Computed values

According to SevenNet-0 (machine-learned potential), KCs5Sb2 [P-6m2] has a volume of 54.5 Å³/atom.

At the r2SCAN+rVV10 level, CdIn2GeAs4 [I-42m] shows a nearest-neighbour Ge–As distance of 2.44 angstrom, a nearest-neighbour In–As distance of 2.63 angstrom and a nearest-neighbour Cd–As distance of 2.65 angstrom.

At the r2SCAN meta-GGA level, ThSc4Mg3 [P4/mmm] shows an ε1 at 633 nm of -6.2 and an ε″(633 nm) of 22.

At the r2SCAN meta-GGA level, Ni2BaSi2 [Cmcm] shows a F_vib(50 K) of 39 meV atom⁻¹, a F_vib(100 K) of 36 meV atom⁻¹, a F_vib(200 K) of 19 meV atom⁻¹, a F_vib(298 K) of -7 meV atom⁻¹, a F_vib(600 K) of -130 meV atom⁻¹ and a F_vib(1000 K) of -351 meV atom⁻¹.

At the r2SCAN with spin–orbit coupling level, Ba2TeSe3 [Immm] (remark: The undoped crystal's own electrons and holes change the coefficient by 10 μV/K or more up to 10²¹ per cm³ at 300 K, up to 10²¹ at 600 K and up to 10²¹ at 900 K, and the second set's often at heavier doping and lower temperature too. Those values, of which some even have their sign reversed, hang on the overlap, and on giving electrons and holes the same relaxation time. r2SCAN can close a real gap. HSE06 gives these bands no gap) shows a 600 K thermoelectric power (TEP) without doping of -1 uV/K and a 900 K thermoelectric power (TEP) without doping of -3 uV/K.

At the r2SCAN with spin–orbit coupling level, electrons in Bi4SeS5 [C2/m] (remark: The undoped crystal's own electrons and holes change the coefficient by 10 μV/K or more up to 10¹⁸ per cm³ at 300 K, up to 10¹⁹ at 600 K and up to 10²⁰ at 900 K, and the second set's often at heavier doping and lower temperature too. Those values hang on the gap, and on giving electrons and holes the same relaxation time. r2SCAN usually makes a gap too narrow. HSE06 gives these bands a gap of 0.44 eV) shows a peak thermoelectric power factor per relaxation time at 300 K of 7.3 ×10¹⁰ W/(m K² s), a peak thermoelectric power factor per relaxation time at 600 K of 20 ×10¹⁰ W/(m K² s) and a peak thermoelectric power factor per relaxation time at 900 K of 31 ×10¹⁰ W/(m K² s).

At the r2SCAN+U level, HfNi2O4 [P2/c] shows a calculated electronic band gap of 3.49 eV.

According to r2SCAN meta-GGA, Zr5Si3 in contact with AlN(0001) has an interfacial energy per unit area (γ_int) of 2.13 J m⁻².

According to r2SCAN meta-GGA, Sc7P3 [P63mc] has a magnetization M of 0.11 Bohr magnetons per atom.

At the r2SCAN meta-GGA level, Rb2LiLaB2O6 [P2_1/c] shows a hull distance of 0.0 meV atom⁻¹, an E_coh per atom of 5.76 eV per atom and a density ρ of 4.00 g cm⁻³.

At the r2SCAN with spin–orbit coupling level, Fr2Be3S4 [Ibam] shows a r2SCAN gap with SOC of 3.34 eV.

According to r2SCAN meta-GGA, CrBaS2(100) surface [P4/nmm] (terminated by CrBaS2 over CrBaS2) has a sphere-integrated magnetic moment of the topmost chromium atoms of 3.44 Bohr magnetons.

According to r2SCAN with spin–orbit coupling, RhCuS2 [R-3m] (remark: The undoped crystal's own electrons and holes change the coefficient by 10 μV/K or more up to 10¹⁸ per cm³ at 600 K and up to 10¹⁹ at 900 K, and the second set's often at heavier doping and lower temperature too. Those values, of which some even have their sign reversed, hang on the gap, and on giving electrons and holes the same relaxation time. r2SCAN usually makes a gap too narrow. HSE06 gives these bands a gap of 1.65 eV) has an intrinsic conductivity normalised by the relaxation time τ at 600 K of 0.0055 ×10¹⁸ per Ω m s and an intrinsic conductivity normalised by the relaxation time τ at 900 K of 0.16 ×10¹⁸ per Ω m s.

At the vdW-DF2 level, YNiC2 [Amm2] shows a lattice parameter a of 3.692 angstrom, a b of 4.575 angstrom and a cell length c of 6.188 angstrom. Measurements on it find a = 3.573, b = 4.508, c = 6.035 Å (orthorhombic CeNiC2-type, Amm2 setting, powder XRD, on the paper's own axes).

According to HSE06 hybrid DFT, an In vacancy in InTe [R-3m] (remark: further charges may be stable) has a trap level Et − Ev (0/1-) of 0.03 eV and a trap depth Ec − Et (0/1-) of 0.93 eV.

According to DFT (PBEsol), Zn2HgBeMg2S6 [C2] has a volume of 20.1 Å³/atom.